{"formula": "WTa3", "sg": "P4/mmm", "case": "on the lattice of WMo3", "xc": "DFT (PBEsol)", "mean density of states in a window of roughly ±0.2 eV centred on EF [states/eV per atom]": 0.887, "average band velocity magnitude at EF [10⁵ m/s]": 6.609, "direction-averaged ωp [eV]": 9.286, "unscreened plasma energy in the basal plane [eV]": 9.308, "unscreened plasma frequency along c [eV]": 9.241, "direction-averaged ρλ [10⁻¹⁶ Ω m²]": 4.622}
{"formula": "tetragonal SrZnGeO4", "sg": "I-4", "xc": "r2SCAN meta-GGA", "static dielectric constant": 9}
{"formula": "BiCdAsBr2", "sg": "P3m1", "xc": "HSE06 hybrid DFT", "calculated smallest direct gap [eV]": 1.19}
{"formula": "cubic Os2BeSi", "sg": "Fm-3m", "case": "wavelength: 400, thickness: 10", "xc": "r²SCAN, for the best-conducting or the mean polarisation", "energy ħω_pl of the lowest plasma resonance (highest-conductivity or mean polarisation) [eV]": 2.67}
{"formula": "monoclinic K2NaVO4", "sg": "P2_1/m", "xc": "r2SCAN meta-GGA", "static dielectric constant": 9}
{"formula": "KTaO3", "sg": "Pm-3m", "case": "-1.5% uniaxial strain along [001]", "xc": "HSE06@PBE", "calculated bandgap [eV]": 3.9, "experiment": "unstrained KTaO3 (Pm-3m): band gap 3.5 eV (powder, diffuse reflectance)"}
{"formula": "cubic rhenium monosilicide", "sg": "Pm-3m", "xc": "DFT (PBE)", "magnetization M [μB/atom]": 0.0}
{"formula": "AlB2-type magnesium diboride", "sg": "P6/mmm", "case": "(11-20) biaxial strain, ε = -2.4%", "xc": "DFT (PBE)", "mean atomic volume [Å³/atom]": 9, "experiment": "unstrained MgB2 (P6/mmm): volume 9.68 Å³/atom (diffraction)"}
{"formula": "triclinic C7H5N3S2", "sg": "P1", "xc": "r2SCAN meta-GGA", "crystallographic density Dx [g/cm^3]": 1.25, "formation energy with respect to competing phases [meV atom⁻¹]": 340, "cohesive energy Ec [eV per atom]": 4.83}
{"formula": "hexagonal vanadium monoxide", "sg": "P6_3/mmc", "case": "double counting: following, kelvin: 600", "xc": "PBEsol+DMFT at 600 K, paramagnetic", "Eg (DMFT, paramagnetic) [eV]": 1.3, "largest persistent on-site moment along one axis in the paramagnetic DMFT solution [Bohr magnetons]": 2.8, "largest single-axis instantaneous local moment from dynamical mean-field theory [Bohr magnetons]": 2.88}
{"formula": "orthorhombic BaSbSe2I", "sg": "Cmcm", "xc": "DFT (PBE)", "crystallographic density Dx [g/cm^3]": 5.01, "formation energy with respect to competing phases [meV atom⁻¹]": 83, "cohesive energy Ec [eV per atom]": 3.26}
{"formula": "rhombohedral Lu2YFe3Al3", "sg": "R-3m", "xc": "DFT (PBEsol)", "remark": "the magnetic order is undecided", "magnetization M [μB/atom]": 0.0}